First-principles data

According to PET-MAD-S 1.6+D3(BJ) (machine-learned potential), Ca3PCl3 (Pm-3m) (+3% biaxial strain in the (001) plane) has a mean lattice thermal conductivity at 300 K of 3.451 W/(m K), a lattice thermal conductivity across the c axis at 300 K of 3.019 W/(m K), a lattice thermal conductivity along the c axis at 300 K of 4.315 W/(m K) and a mean lattice thermal conductivity at 300 K with a single isotope of each element of 3.497 W/(m K). At the PET-OMAD-S (machine-learned potential) level, antifluorite Li₂Se shows a mean lattice thermal conductivity at 300 K of 8.996 W/(m K) and a mean lattice thermal conductivity at 300 K with a single isotope of each element of 9.700 W/(m K). According to PET-OMat-S (machine-learned potential), ZrO2 (P42/nmc) has a mean lattice thermal conductivity at 300 K of 3.756 W/(m K), a lattice thermal conductivity across the c axis at 300 K of 4.052 W/(m K), a lattice thermal conductivity along the c axis at 300 K of 3.164 W/(m K) and a mean lattice thermal conductivity at 300 K with a single isotope of each element of 3.764 W/(m K). In experiments on it, the thermal conductivity is 2.5 W/(m K) (tetragonal, ceramic, 293 K, Y2O3-stabilised (Y-TZP)), the thermal conductivity is 3 W/(m K) (tetragonal, ceramic, yttria-stabilised (Y-TZP)) and the thermal conductivity is 2.3 W/(m K) (TZP ceramic). According to PET-OMat-S (machine-learned potential), half-Heusler ScAuSn (F-43m) has a mean lattice thermal conductivity at 300 K of 7.953 W/(m K) and a mean lattice thermal conductivity at 300 K with a single isotope of each element of 8.010 W/(m K). When it is measured, the thermal conductivity is 11 W/(m K) (polycrystal, 295 K, less the electrons' part, flash diffusivity with Dulong-Petit heat capacity). At the PET-OMat-S (machine-learned potential) level, zinc-blende ZnSe (F-43m) shows a mean lattice thermal conductivity at 300 K of 15.96 W/(m K) and a mean lattice thermal conductivity at 300 K with a single isotope of each element of 16.79 W/(m K). When ZnSe (F-43m) is measured, the thermal conductivity is 0.19 W/(cm K) (298 K). At the PET-OMAD-S (machine-learned potential) level, antifluorite Li₂S (Fm-3m, cubic) (under uniaxial strain of -2% in the [111] direction) shows a mean lattice thermal conductivity at 300 K of 12.59 W/(m K), a lattice thermal conductivity across the c axis at 300 K of 12.11 W/(m K), a lattice thermal conductivity along the c axis at 300 K of 13.54 W/(m K) and a mean lattice thermal conductivity at 300 K with a single isotope of each element of 13.07 W/(m K). According to PET-OMAD-S (machine-learned potential), cadmoselite (CdSe) (at 2 GPa) has a mean lattice thermal conductivity at 300 K of 5.300 W/(m K), a lattice thermal conductivity across the c axis at 300 K of 4.968 W/(m K), a lattice thermal conductivity along the c axis at 300 K of 5.963 W/(m K) and a mean lattice thermal conductivity at 300 K with a single isotope of each element of 5.421 W/(m K). In experiments on CdSe (P63mc) at ambient pressure, the thermal conductivity is 9 W/(m K) (295 K). In experiments on CdSe (hexagonal, P63mc) at ambient pressure, the thermal conductivity is 6.9 W/(m K) (single crystal, along c). In experiments on CdSe (hexagonal, point group 6mm, P63mc) at ambient pressure, the thermal conductivity is 6.2 W/(m K) (single crystal, in the basal plane, 293 K). According to PBEsol, cubic CdS (F-43m, cubic) (at 2 GPa) has a mean lattice thermal conductivity at 300 K of 12.21 W/(m K) and a mean lattice thermal conductivity at 300 K with a single isotope of each element of 12.80 W/(m K). Measurements on CdS (P63mc) at ambient pressure find a thermal conductivity of 20 W/(m K) (283 K, handbook value).